DFT results

Ti5B6 (Cmmm), (001) surface, ending in Ti2B4 over Ti3B2 and, on the other side, ending in Ti3B2 over Ti2B4 / DFT (r2SCAN) / mean surface energy 3.64 J/m² / mean tensile surface stress averaged over directions 1.6 N/m
Ag4Au4SeS3 (Cm) / hybrid DFT (HSE06) / density 7.612 g/cm³ / mean distance to the nearest neighbour 2.402 Å / lattice constant a 9.035 Å / lattice constant b 12.02 Å / lattice constant c 6.235 Å / β of the conventional cell 116.1 °
As4Sc5Te (Immm) / DFT (r2SCAN) / rms displacement at 298 K (Te, a) 0.081 Å / rms displacement at 298 K (Te, b) 0.071 Å / rms displacement at 298 K (Te, c) 0.077 Å
CuInS2(110) [I-42d] with a NaCl(110) [Fm-3m] overlayer / r2SCAN+rVV10 / work of separation 0.69 J/m² / shortest distance across 2.57 Å / interface dipole -1.18 eV
Hf2Ge (I4/mcm) / DFT (r2SCAN) / resistivity at 300 K (a) 36 μΩ cm / resistivity at 300 K (c) 14 μΩ cm; vs experimental value: resistivity = 40 μΩ cm (polycrystal, 293 K, four-probe)
InPd4Y5 (P4/mmm) / DFT (r2SCAN) / interband ε2 (0.5 eV) 53 / interband ε2 (0.75 eV) 20 / interband ε2 (1 eV) 16 / interband ε2 (1.25 eV) 15 / interband ε2 (1.5 eV) 16 / interband ε2 (2 eV) 11
K3Mn2O8 (R-3m), neutral O vacancy (2-fold site), 26-atom cell, from the pure elements / DFT (r2SCAN) / formation energy 2.4 eV
Mo3S4Se2Te2W (P3m1), P3m1 site ordering, fraction of unlike pairs = 8% / r2SCAN+D3(BJ) / energy relative to the P3m1 order with 0% unlike pairs -0.864 meV/atom
Ca4Ta2O9 (P-3c1) / DFT (r2SCAN) / computed least direct gap 5.09 eV / computed band gap with spin-orbit coupling 5.03 eV
AlAs3N3P (P3m1) / hybrid DFT (HSE06) / computed band gap 0.0 eV
GaRh4Si3 (R3) / DFT (r2SCAN) / nearest neighbours (Rh–Si) 2.44 Å / nearest neighbours (Rh–Ga) 2.52 Å
Fe2Ge3O8 (C2/m), at 300 K / r2SCAN+U / frequency below which heat is carried in 100 nm grains (50%) 92 cm-1 / frequency below which heat is carried in 100 nm grains (90%) 267 cm-1
(132) MgO3Zn2 surface (Imm2), terminated by MgO3Zn2 over MgO3Zn2 / DFT (r2SCAN) / mean surface energy 1.28 J/m² / mean tensile surface stress averaged over directions -0.8 N/m
InTaTi4 (C2/m) / DFT (r2SCAN) / quadrupole coupling size (In) 89.5 MHz / highest NQR line (In) 14.2 MHz
BiCuMo2O8 (P1) / DFT (r2SCAN) / strongest infrared line 718 cm-1 / strongest infrared line's intensity 4327 km/mol / total infrared intensity 16644 km/mol / highest polar longitudinal frequency 870 cm-1
Ca2Pd4Sn3 (Cmce) / DFT (r2SCAN) / states at the Fermi level per eV per atom of its element (Ca 3d) 0.29 / states at the Fermi level per eV per atom of its element (Pd 4d) 0.22 / states at the Fermi level per eV per atom of its element (Sn 5s) 0.065 / states at the Fermi level per eV per atom of its element (Sn 5p) 0.48